At the r2SCAN level, the Nb-Mo-Ga compound Nb2Mo8Ga (C2/m, monoclinic) shows a 400–700 nm absorption cross section per volume of a sphere in water in the small-particle limit of 9.4 μm²/μm³ and a 700–1350 nm absorption cross section per volume of a sphere in water in the small-particle limit of 2.9 μm²/μm³. At the r2SCAN level, the (0001) surface of rhombohedral BaBiO3 (R-3) (ending in half a plane of Bi over BaO3, from the bulk band edges) shows a surface ionisation energy of 3.69 eV. At the r2SCAN+rVV10 level, FeS6F2 (P-1, triclinic) shows an E_hull of 212 meV atom⁻¹, an E_coh of 3.43 eV atom⁻¹ and a density of 2.86 g cm⁻³. According to r2SCAN, strontium platinum silver arsenide (Sr2Pt4AgAs3) (P-4m2, tetragonal) has a Sr 4d partial density of states at the Fermi level per eV per Sr atom of 0.28, a Pt 5d partial density of states at the Fermi level per eV per Pt atom of 0.39, an Ag 4d partial density of states at the Fermi level per eV per Ag atom of 0.062, an As 4s partial density of states at the Fermi level per eV per As atom of 0.061 and an As 4p partial density of states at the Fermi level per eV per As atom of 0.41. At the HSE06 level, the (011) surface of RhCuSiS4 (Imma, orthorhombic) (terminated by half a plane of Rh over Cu, from the bulk band edges) shows a surface ionisation energy of 5.08 eV. In experiments on unstrained GeO2 (P42/mnm), the static permittivity is 14.5 (single crystal, in the basal plane, infrared reflectance). At the PBEsol level, alpha-cristobalite germanium oxide (P4_12_12, tetragonal) ((110) plane strained biaxially by +1%) shows a total (electronic + ionic) dielectric constant of 5.7. According to r2SCAN, K3SnB12Br15 (R3, rhombohedral) has a volume of 27.9 Å³/atom. At the r2SCAN level, CdEr2S4 spinel (600 K) shows a median heat-carrier MFP of 76 nm, a median group velocity of heat-carrying phonons of 2.0 km/s and a median lifetime of the phonons responsible for heat conduction of 35 ps. According to PBE0, the (Ca_Hf + Y_Hf) complex in monoclinic hafnium dioxide (remark: the host may rearrange around Ca_Hf–Y_Hf(-1)) has an ε(-/3-) − Ev of 2.04 eV. At the r2SCAN+SOC level, holes in Hg4Te2SeS (I-42m) (remark: The undoped crystal's own electrons and holes change the coefficient by 10 μV/K or more up to 10¹⁹ per cm³ at 300 K, up to 10²⁰ at 600 K and up to 10²⁰ at 900 K, and the second set's often at heavier doping and lower temperature too. Those values, of which some even have their sign reversed, hang on the gap, and on giving electrons and holes the same relaxation time. r2SCAN usually makes a gap too narrow. HSE06 gives these bands no gap) shows a thermoelectric power (TEP) at 300 K with doping of 1e+18 per cubic centimetre of -25 uV/K, a thermoelectric power (TEP) at 300 K with doping of 1e+19 per cubic centimetre of 131 uV/K, a thermoelectric power (TEP) at 300 K with doping of 1e+20 per cubic centimetre of 103 uV/K and a thermoelectric power (TEP) at 300 K with doping of 1e+21 per cubic centimetre of 37 uV/K. At the r2SCAN level, KBiNO3Cl3 (P2_1/c, monoclinic) shows a bulk modulus B of 20 GPa. According to r2SCAN, the Sc-Hf-Co-Al compound ScHfCo2Al4 (Amm2, orthorhombic) has a Sc 3d partial density of states at the Fermi level per eV per Sc atom of 0.71, a Hf 5d partial density of states at the Fermi level per eV per Hf atom of 0.73, a Co 3d partial density of states at the Fermi level per eV per Co atom of 0.85 and an Al 3p partial density of states at the Fermi level per eV per Al atom of 0.31. At the r2SCAN level, the a-Al2O3–crystalline Hf3NbN4 interface (remark: a learned potential made the glass; this method failed its lab check) shows an EWF of 4.711 eV. At the CHGNet 0.3.0 (machine-learned potential) level, LiGaSeS (I212121) (-1.5% biaxial strain in the (001) plane) (remark: without LO-TO splitting) shows a highest phonon wavenumber at q = 0 (without LO–TO splitting) of 292 cm^-1. According to LDA, scandium nickel arsenide (ScNi3As2) (C2/m, monoclinic) has a total magnetic moment per atom of 0.00 μB per atom. According to r2SCAN+rVV10 shifted to the HSE06 gap, sodium dysprosium iodide (Na3DyI6) (C2, monoclinic) has a zero-frequency electronic refractive index of 1.93, a high-frequency dielectric constant of 3.71, a refractive index at 589 nm of 1.99, a static electronic birefringence of 0.006, a birefringence (λ = 589 nm) of 0.007 and an Abbe coefficient of 21. At the r2SCAN+SOC level, p-type conduction in CuAgGeSe3 (Cc, monoclinic) (remark: The undoped crystal's own electrons and holes change the coefficient by 10 μV/K or more up to 10¹⁹ per cm³ at 300 K, up to 10²⁰ at 600 K and up to 10²⁰ at 900 K, and the second set's often at heavier doping and lower temperature too. Those values, of which some even have their sign reversed, hang on the gap, and on giving electrons and holes the same relaxation time. r2SCAN usually makes a gap too narrow. HSE06 gives these bands a gap of 0.41 eV) shows a thermoelectric power (TEP) at 300 K with doping of 1e+18 per cubic centimetre of -15 uV/K, a thermoelectric power (TEP) at 300 K with doping of 1e+19 per cubic centimetre of 243 uV/K, a thermoelectric power (TEP) at 300 K with doping of 1e+20 per cubic centimetre of 163 uV/K and a thermoelectric power (TEP) at 300 K with doping of 1e+21 per cubic centimetre of 56 uV/K. At the r2SCAN level, the (010) surface of beta-dibarium titanate (terminated by half a plane of Ba2O2 over Ba, 2 O, Ti, O, O, Ti, 2 O, Ba and Ba2O2) shows a surface energy σ of 0.67 J/m². At the HSE06 on a learned potential's paths level, vacancy-mediated O self-diffusion in B-vanadia (ion charge: -2, path: the easiest) shows a migration energy ΔEm of 0.72 eV. According to r2SCAN+rVV10, rhombohedral InF3(0001) with a tetragonal Pd4Se(100) overlayer, lattice match 2 (remark: this method failed a lab check: work of separation) has a work of separation W_sep of 0.996 J/m². According to r2SCAN, ordered Ga1.5Al0.5NAs (Pm, monoclinic) has an average DOS within approximately ±0.2 eV of the Fermi level of 0.021 states/eV per atom. At the r2SCAN with HSE06 band edges level, the K_Zr defect in K2ZrB2O6 (R-3m, rhombohedral) (remark: further charges may be stable) shows a zero-phonon line energy E_ZPL for capture of an electron by the defect with charge -2 of 2.96 eV, a Franck–Condon shift for electron capture at charge -2 of 1.11 eV, a mean energy of the phonons coupled to electron capture by a center of charge -2 of 101 meV, a lower bound on the Huang–Rhys factor S for electron capture in charge state -2 of 11.1, a classical CC-diagram barrier to nonradiative electron trapping by a defect of charge -2 of 0.77 eV and a luminescence band maximum for radiative capture of an electron by the defect with charge -2 of 1.85 eV. According to r2SCAN, lutetium cobalt germanide (LuCoGe) (Pnma, orthorhombic) has a normalized volume derivative of the magnetic moment, (V/M)(dM/dV) of 2.99 and a K of 107 GPa. At the r2SCAN level, niobium cobalt phosphide (Nb2Co4P3) (P-62m, hexagonal) shows a formation enthalpy of -0.74 eV atom⁻¹. At the r2SCAN level, MnEuSbF (P4/nmm, tetragonal) shows a total magnetic moment per atom of 0.00 μB per atom. At the r2SCAN+U level, Ni3Mo2O8(TeO3) (C2/m) (at 600 K) shows a lattice thermal conductivity κL in the a direction of 2.8 W/(m·K), a b-axis lattice thermal conductivity of 2.6 W/(m·K) and a κL,c of 2.1 W/(m·K). According to HSE06, ZnCd2S2Te (P3m1, trigonal) has a calculated band gap of 0.53 eV. At the r2SCAN level, Ga in place of Si at the interface of SiO2 on Si(111), abrupt model (1.95×10¹⁴ per cm²) (remark: a nearly equal site gives another shift; includes band bending; an idealized interface; this method failed its lab check) shows a ΔV_dopant (electron energy, SiO2 − Si) of 0.17 eV. When PdSbSe (phase not stated) is measured, the band gap is 0 eV (a metal, no gap). At the HSE06 level, PdSbSe (P2_13, cubic) shows a calculated energy gap including spin-orbit interaction of 0.00 eV. At the r2SCAN shifted to the HSE06 gap level, rubidium lead tantalum oxide (RbPb2Ta3O10) (P4/mmm, tetragonal) shows a direct absorption edge (α = 1 μm⁻¹) of 4.82 eV, a calculated blueshift of the absorption onset from the bandgap of 1.68 eV, a direct absorption edge (α = 10 μm⁻¹) of 4.96 eV, a 589 nm absorption coefficient due to k-conserving transitions of 0.00 per μm and an ideal solar cell efficiency for a 0.5 μm thick absorber with direct absorption only of 0.0 %. According to r2SCAN+rVV10, Sr6P3N (R-3) has a calculated band gap of 1.12 eV. At the r2SCAN with HSE06 band edges level, the V_Sn defect in zinc indium tin phosphide (ZnIn2SnP4) (I-42m, tetragonal) (defect formation energy minimized over growth conditions) shows a formation energy in the +2 charge state with the Fermi level at the valence band maximum of 1.52 eV, a formation energy in the +1 charge state with the Fermi level at the valence band maximum of 2.11 eV, a formation energy in the 0 charge state with the Fermi level at the valence band maximum of 2.29 eV, a formation energy in the -2 charge state with the Fermi level at the valence band maximum of 5.85 eV, a formation energy in the -3 charge state with the Fermi level at the valence band maximum of 7.37 eV and a formation energy in the -4 charge state with the Fermi level at the valence band maximum of 8.91 eV.